## gupeiite (triiron silicide)
DFT-r2SCAN results
isotropic shear modulus: 50.4 GPa
isotropic Poisson's ratio: 0.369
elastic constant C12: 170 GPa
elastic constant C13: 170 GPa
expt.: shear modulus 88 GPa (experimental value quoted from Rausch and Kayser), C12 156 GPa (single crystal, 293 K, ultrasonic)

## β-iron monoboride (#62)
BEEF-vdW results
isotropic shear modulus: 155 GPa
isotropic Young's modulus: 386 GPa
isotropic Poisson's ratio: 0.244
elastic constant C11: 392 GPa
elastic constant C12: 177 GPa
elastic constant C13: 155 GPa
expt.: Young's modulus 343 GPa (298 K), Poisson's ratio 0.15

## gray arsenic
PBE+D3 results
isotropic shear modulus: 41.6 GPa
isotropic Young's modulus: 100 GPa
isotropic Poisson's ratio: 0.202
elastic constant C11: 150 GPa
elastic constant C12: 42.2 GPa
elastic constant C13: 29.6 GPa
expt.: Young's modulus 39 GPa, C11 123.6 GPa (295 K, quoted from Pace et al.), C12 19.7 GPa (α-As), C13 64.3 GPa (trigonal, single crystal, 298 K)

## Nb2CAs MAX phase (#194)
r2SCAN+D4 results
isotropic shear modulus: 132 GPa
isotropic Young's modulus: 330 GPa
isotropic Poisson's ratio: 0.249
elastic constant C11: 355 GPa
elastic constant C12: 122 GPa
elastic constant C13: 163 GPa

## clinopyroxene calcium magnesium metasilicate
LAK results
isotropic shear modulus: 76.5 GPa
isotropic Young's modulus: 190 GPa
isotropic Poisson's ratio: 0.238
elastic constant C11: 224 GPa
elastic constant C12: 78.1 GPa
elastic constant C13: 60.4 GPa
expt.: shear modulus 72.7 GPa (Brillouin scattering), Young's modulus 170 GPa (diopside, sintered bioceramic), Poisson's ratio 0.26 (diopside, isotropic mean value for mineral)

## hexagonal close-packed zinc
LAK results
isotropic shear modulus: 44.1 GPa
isotropic Young's modulus: 111 GPa
isotropic Poisson's ratio: 0.259
elastic constant C11: 175 GPa
elastic constant C12: 33.1 GPa
expt.: shear modulus 42 GPa (rolled), Young's modulus 94 GPa (hcp), Poisson's ratio 0.249 (hcp, polycrystal, 293 K), C11 163.7 GPa (single crystal, 300 K), C12 36 GPa (hexagonal, single crystal)

## L12 scandium trialuminide
DFT (LDA) results
isotropic shear modulus: 79.0 GPa
isotropic Young's modulus: 186 GPa
isotropic Poisson's ratio: 0.179
elastic constant C11: 200 GPa
elastic constant C12: 45.1 GPa
elastic constant C13: 45.1 GPa
expt.: shear modulus 68 GPa, Young's modulus 164.2 GPa (polycrystal, ultrasonic pulse echo), Poisson's ratio 0.201

## europium hexaboride (EuB6) (#221)
HSEsol results
isotropic shear modulus: 117 GPa
isotropic Young's modulus: 282 GPa
isotropic Poisson's ratio: 0.204
elastic constant C11: 459 GPa
elastic constant C12: 9.4 GPa
elastic constant C13: 9.4 GPa
expt.: C11 415 GPa (single crystal, 200 K, ultrasonic), C12 42 GPa (single crystal, 200 K, ultrasonic)

## bismuthinite (bismuth sulfide) (#62)
HSE06+D3 results
isotropic shear modulus: 26.1 GPa
isotropic Young's modulus: 65.5 GPa
isotropic Poisson's ratio: 0.256
elastic constant C11: 64.3 GPa
elastic constant C12: 27.3 GPa
elastic constant C13: 23.0 GPa
expt.: Young's modulus 41.5 GPa

## rock-salt LiBr (Fm-3m)
BLYP results
isotropic shear modulus: 12.1 GPa
isotropic Young's modulus: 30.9 GPa
isotropic Poisson's ratio: 0.274
elastic constant C11: 31.3 GPa
elastic constant C12: 18.5 GPa
elastic constant C13: 18.5 GPa
expt.: shear modulus 15.06 GPa (rock salt, 295 K, Hill average of single-crystal elastic constants, ultrasonic pulse), Young's modulus 37.67 GPa (NaCl structure, polycrystal, 298 K, Voigt-Reuss-Hill average of single-crystal constants, from single-crystal elastic constants), Poisson's ratio 0.256 (298 K, isotropic value quoted from compiled elastic data), C11 39.4 GPa (rocksalt), C12 18.8 GPa (single crystal, 298 K)

## K2SO4 (Pnma)
optB86b-vdW results
isotropic shear modulus: 19.5 GPa
isotropic Young's modulus: 49.2 GPa
isotropic Poisson's ratio: 0.264
elastic constant C11: 66.0 GPa
elastic constant C12: 23.1 GPa
elastic constant C13: 21.9 GPa
expt.: shear modulus 17.4 GPa, Young's modulus 44.1 GPa, Poisson's ratio 0.27

## chalcopyrite zinc germanium arsenide
SCAN results
isotropic shear modulus: 43.6 GPa
isotropic Young's modulus: 108 GPa
isotropic Poisson's ratio: 0.242
elastic constant C11: 111 GPa
elastic constant C12: 49.5 GPa
elastic constant C13: 50.2 GPa

## bcc chromium
r2SCAN0 results
isotropic shear modulus: 100 GPa
isotropic Young's modulus: 216 GPa
isotropic Poisson's ratio: 0.0748
elastic constant C11: 216 GPa
elastic constant C12: 18.6 GPa
elastic constant C13: 18.6 GPa
expt.: shear modulus 115.4 GPa, Young's modulus 279.1 GPa (293 K), Poisson's ratio 0.21 (bcc), C11 339.8 GPa (bcc, 298 K), C12 68 GPa (cubic, single crystal, 298 K, adiabatic)

## chalcopyrite copper gallium telluride
BLYP results
isotropic shear modulus: 22.4 GPa
isotropic Young's modulus: 56.0 GPa
isotropic Poisson's ratio: 0.252
elastic constant C11: 57.6 GPa
elastic constant C12: 28.0 GPa
elastic constant C13: 27.6 GPa
expt.: Young's modulus 60.4 GPa (chalcopyrite, ultrasound)

## rhombohedral perovskite lanthanum aluminate
r2SCAN0 results
isotropic shear modulus: 118 GPa
isotropic Young's modulus: 300 GPa
isotropic Poisson's ratio: 0.265
elastic constant C11: 375 GPa
elastic constant C12: 145 GPa
elastic constant C13: 111 GPa
expt.: C11 337 GPa (Brillouin scattering and ultrasound), C12 151 GPa (Brillouin scattering and ultrasound), C13 93 GPa (Brillouin scattering and ultrasound)

## B1 hafnium nitride
B3LYP results
isotropic shear modulus: 154 GPa
isotropic Young's modulus: 388 GPa
isotropic Poisson's ratio: 0.261
elastic constant C11: 566 GPa
elastic constant C12: 122 GPa
elastic constant C13: 122 GPa
expt.: shear modulus 174 GPa (rock salt), Young's modulus 411 GPa (rock salt), Poisson's ratio 0.25 (cubic), C11 679 GPa (295 K, neutron scattering), C12 119 GPa (rock salt)

## dolomite CaMg(CO3)2 (R-3)
rev-vdW-DF2 results
isotropic shear modulus: 46.4 GPa
isotropic Young's modulus: 120 GPa
isotropic Poisson's ratio: 0.289
elastic constant C11: 204 GPa
elastic constant C12: 68.2 GPa
elastic constant C13: 59.1 GPa
expt.: shear modulus 45.7 GPa (295 K, Voigt-Reuss-Hill average of measured elastic constants), Young's modulus 116.6 GPa (dolomite), Poisson's ratio 0.3 (dolomite), C11 204.1 GPa (Brillouin scattering), C12 71 GPa (dolomite, 298 K), C13 59 GPa (Brillouin scattering)

## cerium hexaboride (CeB6) (#221)
optB86b-vdW results
isotropic shear modulus: 122 GPa
isotropic Young's modulus: 297 GPa
isotropic Poisson's ratio: 0.215
elastic constant C11: 486 GPa
elastic constant C12: 17.6 GPa
elastic constant C13: 17.6 GPa
expt.: C11 473 GPa (single crystal, 200 K, ultrasonic), C12 16 GPa (CsCl-type)

## rock-salt lead selenide (#225)
revTPSS results
isotropic shear modulus: 27.7 GPa
isotropic Young's modulus: 70.4 GPa
isotropic Poisson's ratio: 0.270
elastic constant C11: 132 GPa
elastic constant C12: 10.8 GPa
elastic constant C13: 10.8 GPa
expt.: shear modulus 25.4 GPa, Young's modulus 64.3 GPa (polycrystal, resonant ultrasound spectroscopy), Poisson's ratio 0.29 (300 K, ultrasonic pulse-echo), C11 123.7 GPa (300 K), C12 19.3 GPa (rock salt, 298 K)

## zinc-blende copper(I) iodide
DFT-PBEsol results
isotropic shear modulus: 16.7 GPa
isotropic Young's modulus: 45.1 GPa
isotropic Poisson's ratio: 0.348
elastic constant C11: 62.3 GPa
elastic constant C12: 42.8 GPa
elastic constant C13: 42.8 GPa
expt.: C11 45.1 GPa (sphalerite), C12 30.7 GPa (sphalerite)

## cerium monosulfide (CeS) (#225)
r2SCAN+D3 results
isotropic shear modulus: 46.3 GPa
isotropic Young's modulus: 116 GPa
isotropic Poisson's ratio: 0.251
elastic constant C11: 208 GPa
elastic constant C12: 12.3 GPa
elastic constant C13: 12.3 GPa

## cubic scandium fluoride
HSE06+D3 results
isotropic shear modulus: 44.2 GPa
isotropic Young's modulus: 116 GPa
isotropic Poisson's ratio: 0.307
elastic constant C11: 262 GPa
elastic constant C12: 18.8 GPa
elastic constant C13: 18.8 GPa

## spherocobaltite (cobalt carbonate)
DFT-PBE results
isotropic shear modulus: 50.3 GPa
isotropic Young's modulus: 132 GPa
isotropic Poisson's ratio: 0.310
elastic constant C11: 222 GPa
elastic constant C12: 106 GPa
elastic constant C13: 70.2 GPa

## molybdenum (Mo)
r2SCAN+D4 results
isotropic shear modulus: 129 GPa
isotropic Young's modulus: 336 GPa
isotropic Poisson's ratio: 0.299
elastic constant C11: 503 GPa
elastic constant C12: 166 GPa
elastic constant C13: 166 GPa
expt.: shear modulus 122.9 GPa (300 K, Hill average from single-crystal stiffnesses), Young's modulus 324 GPa (bcc), Poisson's ratio 0.32 (isotropic), C11 465 GPa (bcc, single crystal), C12 176 GPa (bcc, single crystal, 298 K)